r2SCAN predicts that the 237Np nuclear gamma resonance (NGR) spectrum of monoclinic Na3NpS6U2 [#12] has an isomer shift (IS) at the Np site relative to NpAl2 of 22 mm/s. r2SCAN gives L21 MnNi2Sn a formation energy from the elements of -0.24 eV atom⁻¹. In experiments on it, the formation enthalpy is -119 kJ/mol (by high-temperature direct reaction calorimetry). rVV10 gives Bi2Te3-type In2Te3 (remark: without LO-TO splitting) a highest phonon wavenumber at q = 0 (without LO–TO splitting) of 133 cm⁻¹. PBEsol gives monoclinic MgSTe3Zn3 [#6] a mean nearest-neighbour (NN) distance of zinc for a coordination number of 4 of 2.572 Å. r2SCAN+U predicts that BaCoCm2O5 [Immm] has a V_zz at the Ba nucleus of -8.64 ×10²¹ V/m², a η of the EFG at Ba of 0.65, an abs(C_Q) for Ba of 49.3 MHz, a frequency of the uppermost Ba NQR line of 26.4 MHz, a V_zz at the Co nucleus of 11.9 ×10²¹ V/m² and a η of the EFG at Co of 0.36. HSE06 predicts that O vacancy in orthorhombic CaZrO3 [Pnma] (site 4c at 0.46 0.25 0.61) (remark: further charges may be stable) has a zero-phonon line (ZPL) for hole capture at q = +1 of 3.72 eV, a relaxation energy E_rel (hole capture, initial charge +1) of 1.04 eV, a mean phonon energy of the q → q + 1 hole-capture transition with q = +1 of 56 meV, a lower bound on the Huang–Rhys factor S for hole capture in charge state +1 of 18.4, a classical barrier ΔE_b for non-radiative hole capture in the +1 charge state of 1.73 eV and an emission peak energy for radiative hole capture in charge state +1 of 2.68 eV. PBEsol+SOC predicts that orthorhombic AlCoCuNi [#47] has a total magnetic moment per atom of 0.17 μ_B/atom. DD-RSH-CAM predicts that P vacancy in CdSiAsP [I212121] (remark: further charges may be stable) has a (−/2−) double acceptor level above the valence band of 1.70 eV and a (−/2−) double acceptor level below the conduction band of 0.15 eV. a dielectric-dependent hybrid+SOC predicts that the SrSnxTi1−xO3 (x = 0.5)/SrxPb1−xZrO3 (x = 0.5) heterojunction, (001) orientation, at the in-plane lattice constant of PrScO3 (remark: this method failed a lab check: barrier for electrons) has a conduction band offset ΔE_c (positive if lower in SrSn0.5Ti0.5O3) of 0.271 eV. HSE06 predicts that rhombohedral CdSe [#160] (-2% uniaxial strain along [1-100]) has a mean atomic volume of 28.8 Å³/atom. Experiment gives unstrained CdSe (P63mc) a volume of 28.05 Å³/atom (diffraction). r2SCAN+U+rVV10 gives orthorhombic CsFeI4 [#62] a mean atomic volume of 45.6 Å³/atom. Experiment gives CsFeI4 (P21/c) a volume of 43.56 Å³/atom (diffraction). r2SCAN gives orthorhombic BiIn2O8Ta [#65] a first moment of the normalized bismuth partial phonon density of states of 151 cm⁻¹, a first moment of the normalized indium partial phonon density of states of 176 cm⁻¹, a first moment of the normalized tantalum partial phonon density of states of 155 cm⁻¹ and a first moment of the normalized oxygen partial phonon density of states of 424 cm⁻¹. r2SCAN gives the (101) surface of tetragonal scheelite BiVO4 [I41/a] (9.3 Å film) a surface ionisation energy of 6.44 eV. r2SCAN+U+rVV10 gives triclinic Br6KMnTl2 [#2] an average manganese spin moment with its induced spin polarisation included of 4 μ_B. PET-MAD-S 1.6 (machine-learned potential) predicts that tetragonal Au2RhSc [#123] has a Hill-averaged shear modulus G_H of 49.36 GPa, a VRH Young's modulus of 132.3 GPa, a stiffness matrix element C11 of 185.4 GPa, a stiffness matrix element C12 of 103.3 GPa, a stiffness matrix element C13 of 118.2 GPa and a stiffness matrix element C33 of 192.3 GPa. r2SCAN+U gives monoclinic CeO9Ta3 [#12] a hull distance of 7 meV/atom and a density of 8.77 g/cm³. r2SCAN+rVV10 gives monoclinic AsBa2GaO [#11] a C44 of 37.9 GPa, a C55 of 8.5 GPa, a C66 of 25.3 GPa, a C15 of 2.4 GPa, a C25 of 3.9 GPa and a C35 of 15.7 GPa. TASK predicts that RbY2InS4 [P-6m2] (+2% biaxial strain in the (11-20) plane, other dimensions held) has a computed lowest direct band-gap energy E_dir of 3.378 eV. derived from G₀W₀@HSE06 predicts that Ga4SnS7 [Pmn21] has a G0W0 correction to the HSE06 band gap of 0.71 eV. r2SCAN+rVV10 gives monoclinic Al2MgN4Si [#4] a density of 3.23 g/cm³, an E_compound − E_competing phases of 23 meV/atom and an atomization energy per atom of 5.69 eV atom⁻¹. r2SCAN+rVV10 predicts that triclinic C28H24Cd2N6O12 [#2] has a valence-band hole effective mass at an angle of 8° to a of 2.2 m_e, a m_h* (15° from c) of 18 m_e and an effective mass of holes at 13° to the ac-plane normal of 45 m_e. HSE06 predicts that Ag2AsPS4 [P1] has an ε_∞ of 6.25, a refractive index of 2.50, a birefringence of 0.340, a reflectivity below the band gap of 0.184 and an α_el of 27.7 Å³ per formula unit. r2SCAN+rVV10 gives C32H30Ag2N4O8 [P-1] a splitting of the top two valence bands of 0.22 eV. derived from the RPA on the volume (on r2SCAN's orbitals) predicts that ThBN [Cmcm] has a RPA partial density of Th of 9.61 g/cm³.